Calculated properties

calcite-type scandium borate (ScBO3) (R-3c)
functional: DFT-r2SCAN
equilibrium volume at 300 K: 10.12 Å3/atom
theoretical density at a temperature of 300 K: 3.41 g/cm³
static bulk modulus B_0: 170 GPa
0 K bulk modulus: 166 GPa
300 K bulk modulus: 164 GPa
heat capacity C_p at 300 K: 79.0 J/(mol K)
experiment: volume 9.93 Å³/atom (diffraction), density 3.47 g/cm³ (calcite, X-ray), bulk modulus 166 GPa (synchrotron powder XRD in a diamond anvil cell at room temperature)

LaCrO3 (lanthanum chromium oxide) (R-3c)
functional: r²SCAN+U
equilibrium volume at 300 K: 11.89 Å3/atom
theoretical density at a temperature of 300 K: 6.67 g/cm³
static bulk modulus B_0: 192 GPa
0 K bulk modulus: 187 GPa
300 K bulk modulus: 184 GPa
heat capacity C_p at 300 K: 99.5 J/(mol K)
experiment: volume 11.79 Å³/atom (diffraction); LaCrO3 (Pnma): density 6.7 g/cm³, bulk modulus 188 GPa (high-pressure neutron powder diffraction at room temperature), heat capacity 110.53 J/(mol K) (300 K)

CuAlSeS (Cc)
functional: DFT-r2SCAN
equilibrium volume at 300 K: 20.11 Å3/atom
theoretical density at a temperature of 300 K: 4.16 g/cm³
static bulk modulus B_0: 80 GPa
0 K bulk modulus: 78 GPa
300 K bulk modulus: 76 GPa
heat capacity C_p at 300 K: 90.0 J/(mol K)

Ta2N (ditantalum nitride) (P-31m)
functional: DFT-r2SCAN
equilibrium volume at 300 K: 13.37 Å3/atom
theoretical density at a temperature of 300 K: 15.56 g/cm³
static bulk modulus B_0: 301 GPa
0 K bulk modulus: 296 GPa
300 K bulk modulus: 294 GPa
heat capacity C_p at 300 K: 62.4 J/(mol K)
experiment: Ta2N (P63/mmc): heat capacity 67.8 J/(mol K) (300 K, bulk material); Ta2N (hexagonal, P63/mmc): density 15.86 g/cm³ (theoretical (X-ray) density); Ta2N (phase not stated): bulk modulus 360 GPa